{"compound": "half-Heusler HfNiSn", "space_group": "F-43m", "system": "at 4 GPa", "method": "PBEsol", "lattice parameter along the a axis [Å]": 5.980, "mass per unit volume [g/cm^3]": 11.05, "mean NN distance [Å]": 2.590, "minimum first-shell distance around Hf [Å]": 2.590, "longest Hf–X distance (X = first-shell neighbor) [Å]": 2.590, "volume strain ε_V [%]": -2.635, "expt.": "HfNiSn (AgAsMg type, F-43m) at ambient pressure: density 10.5 g/cm³ (powder, X-ray density); HfNiSn (F-43m) at ambient pressure: a = 6.091 Å (powder XRD)"}
{"compound": "Li2BaGeS4", "space_group": "I-42m", "method": "r2SCAN", "mass per unit volume [g/cm^3]": 3.23, "energy relative to competing phases [meV per atom]": -23, "E_coh per atom [eV atom⁻¹]": 4.07, "expt.": "density 3.303 g/cm³ (tetragonal, X-ray density)"}
{"compound": "Ca3(CO2)(SO4)3", "space_group": "C222", "method": "r2SCAN", "mass per unit volume [g/cm^3]": 2.77, "energy relative to competing phases [meV per atom]": 24, "E_coh per atom [eV atom⁻¹]": 5.20}
{"compound": "ordered Sc0.5Al0.5N", "space_group": "P4/nmm", "method": "vdW-DF", "calculated E_g (direct) [eV]": 0.353}
{"compound": "Mn7ThO12", "space_group": "Im-3", "method": "r2SCAN", "remark": "the magnetic order is undecided", "net spin moment [μ_B/atom]": 1.4}
{"compound": "YAuSn", "space_group": "P63mc", "method": "r2SCAN", "E_form [eV atom⁻¹]": -0.9}
{"compound": "AlB2-type YB2", "space_group": "P6/mmm", "method": "PBEsol", "mean atomic volume [A^3/atom]": 12, "expt.": "volume 12.12 Å³/atom (diffraction)"}
{"compound": "Na2TeO4", "space_group": "C2/m", "method": "r2SCAN", "E_form [eV atom⁻¹]": -1.5, "expt.": "Na2TeO4 (phase not stated): formation enthalpy -313 kcal/mol, or -1.94 eV/atom (298 K)"}